We ran PBEsol+U on infinite-layer SrCuO2 in P4/mmm and found that its maximum polar LO phonon wavenumber is 578 1/cm.

When SrSnVO5 (strontium tin vanadium oxide) in C2/c is calculated with r²SCAN+U (remark: elastically unstable), the elastic tensor component C46 is 32.4 GPa.

We ran DFT-r2SCAN on ThZnPN in R-3m and found that its absolute value of eQV_zz/h at the nitrogen nucleus is 0.163 MHz and its highest NQR transition frequency for N is 0.122 MHz.

We ran DFT-r2SCAN on Co2Si in Pbcm and found that its number of electrons in occupied 3d states per Co atom is 7.9, its Co 3d-band center vs. EF (occupied states) is -2.61 eV, its number of electrons in occupied 3p states per Si atom is 3.1 and its Si 3p-band center vs. EF (occupied states) is -5.06 eV.

We ran DFT-r2SCAN on β2-Na2ThF6(10-10) surface (outermost layer F, subsurface Na) and found that its surface energy is 0.3 J m⁻².

We ran DFT-r2SCAN on intermetallic YMgAg(11-21) surface in P-62m (outermost layer a half layer of MgAg, subsurface Y) and found that its E_vac − EF is 3.6 eV.

We ran r²SCAN+U on Tl3FeF6 (thallium iron fluoride) in P21/c and found that its number of electrons in occupied 2p states per F atom is 5.6 and its occupied F 2p band centre relative to the VBM is -2.86 eV.

When CaGeO3 wollastonite in P-1 is calculated with DFT-HSE06, the cell volume per atom is 15 Å^3/atom. Measurements on CaGeO3 (P-1) find a volume of 14.31 Å³/atom (diffraction).

When Ra2MgMoO6 (radium magnesium molybdenum oxide) in Fm-3m is calculated with DFT-r2SCAN, the energy separation ΔE to the next valence band is 0.00 eV.

We ran r²SCAN+rVV10 on a W(110)/CrB-type VB(101) stack and found that its ideal work of separation (W_sep) is 5.38 J m⁻², its work of adhesion (capped at twice the metal surface energy) is 5.38 J m⁻², its equilibrium contact angle is 68 degrees and its interfacial separation is 1.65 Å.

We ran DFT-r2SCAN on MgAuAl4Ge2 in R-3m and found that its interband contribution to ε2 at 0.5 eV is 21, its interband contribution to ε2 at 0.75 eV is 19, its interband contribution to ε2 at 1 eV is 11, its interband contribution to ε2 at 1.25 eV is 9.1, its interband contribution to ε2 at 1.5 eV is 10 and its interband contribution to ε2 at 2 eV is 13.

When ordered Ba1.5Sr1.5MoN4 in P212121 is calculated with DFT-r2SCAN, the me* is 1.20 m_e.

When Sr2PdHfO6 (strontium palladium hafnium oxide) in Fm-3m is calculated with DFT-r2SCAN, the electron effective mass for density of states calculations is 4.3 m_e, the effective density of states for electrons at T = 300 K is 2.3e+20 cm^-3, the splitting between the lowest and second-lowest conduction bands is 0.00 eV, the hole effective mass is 2.6 m_e, the m*_DOS,h is 12 m_e and the effective density of states in the valence band at 300 K is 1e+21 cm^-3.

When K2Pb2Ti2O7 in P-3 is calculated with DFT-r2SCAN, the me* is 0.73 m_e.

We ran DFT-r2SCAN on intermetallic Ti12ZnIn3 in P4/mmm and found that its μ_Zn is -0.05 μ_B.

We ran r²SCAN+rVV10 on intermetallic Y2PdAg(110) surface in P4/mmm (film thickness 5.0 Å) and found that its DOS near EF (about ±0.2 eV) is 0.932 states/eV per atom.

When Ag2InBSe4 in I-4 is calculated with HSE06+SOC, the intrinsic a-axis conductivity per unit relaxation time (σa/τ) at T = 900 K is 0.00083 ×10¹⁸ per Ω m s and the relaxation-time-normalized electrical conductivity of the undoped crystal parallel to the c axis at 900 K is 0.00078 ×10¹⁸ per Ω m s.

When LiInWF6 (lithium indium tungsten fluoride) in C2/c is calculated with r²SCAN+U (remark: Some of its fitted couplings may be false, so none of these values can be relied on), the average tungsten spin moment with its induced spin polarisation included is 2 μ_B.

We ran r²SCAN+rVV10 on ZnInAlTeSe3 in P1 (temperature: 600 K) and found that its frequency at 50% cumulative lattice thermal conductivity is 34 1/cm and its frequency at 90% cumulative lattice thermal conductivity is 69 1/cm.

When KNdPdO3 (potassium neodymium palladium oxide) in C2/m is calculated with r²SCAN+U+rVV10 (remark: 4f levels left out), the computed minimum direct band gap is 1.21 eV.

We ran r²SCAN+U on the (001) surface plane of Mg2Ni3O8 (magnesium nickel oxide) in C2/m (outermost layer O, subsurface O and 2 Ni and, on the other side, outermost layer Mg, subsurface 2 O) and found that its average surface energy of the two slab faces is 1.61 J m⁻², its filled surface-state position with respect to the VB maximum is 0.48 eV, its depth of empty surface states below the conduction band minimum is 0.24 eV and its average of the principal surface stresses (mean of both faces, tension positive) is -0.5 N/m.

We ran DFT-r2SCAN on Sr2Ag(AsO4)2 in C2/m and found that its magnetic ordering temperature in the mean-field approximation is 142 K, its ΘCW is -150 K, its magnon bandwidth W is 76 meV and its maximum magnon velocity is 61 km s⁻¹.

We ran r²SCAN+rVV10 on CsBeP in P4/nmm and found that its number of electrons in occupied 5p states per Cs atom is 5.9, its Cs 5p-band center vs. EF (occupied states) is -9.95 eV, its number of electrons in occupied 3p states per P atom is 4.0 and its P 3p-band center vs. EF (occupied states) is -2.27 eV.

When intermetallic Ir7Zn in Fm-3m is calculated with DFT-r2SCAN, the cell volume per atom is 14 Å^3/atom.